Simulation summary

With B1WC, we obtain for ZnGaAlS2O2 (C2) (+2% biaxial strain in the (001) plane) a calculated direct band gap of 2.800 eV, an energy relative to the unstrained structure of 6.670 meV atom⁻¹ and a mean biaxial stress (tension positive) of 3.389 GPa.
Calculations on Cs2CaS2 (Ibam) with HSE06 hybrid DFT yield a calculated direct band gap of 3.862 eV.
Calculations on Cd2Zn4SeS5 (P1) with DD-RSH-CAM yield a calculated direct band gap of 3.247 eV.
Calculations on RbLiS (P4/nmm) with GW (G₀W₀@LDA) yield a calculated direct band gap of 4.642 eV.
With DFT (PBEsol), we obtain for CsSn2Br5 (I4/mcm) (-3% uniaxial strain along [110]) a calculated direct band gap of 2.568 eV. In the lab, unstrained CsSn2Br5 (I4/mcm) shows an optical gap of 3.3 eV (powder, diffuse reflectance).
Calculations on SnSi5 (P2/m) (at the lattice parameters of GeSi5) with HSE06 hybrid DFT yield a calculated direct band gap of 0.244 eV.
Calculations on NaAlS2 (R3m) with M06-SX yield a calculated direct band gap of 4.267 eV.
With WC, we obtain for LaWN3 (P2_1/m) a calculated direct band gap of 1.704 eV. Experimentally, LaWN3 (R3c) has a smallest direct gap of 2.2 eV (powder).
With HSE06+D3(BJ), we obtain for AuNCO (R-3) (at the lattice parameters of AgNCO) a calculated direct band gap of 2.822 eV.
With DFT (PBEsol), we obtain for Ga2AlAs3 (I-4m2) (+1.2% biaxial strain in the (001) plane) a calculated direct band gap of 0.669 eV.
Calculations on TaNb2S6H3 (Cm) with r2SCAN+D3(BJ) yield a calculated direct band gap of 2.096 eV.
With M06, we obtain for Ir4Sb4Se3S (R3) a calculated direct band gap of 2.986 eV.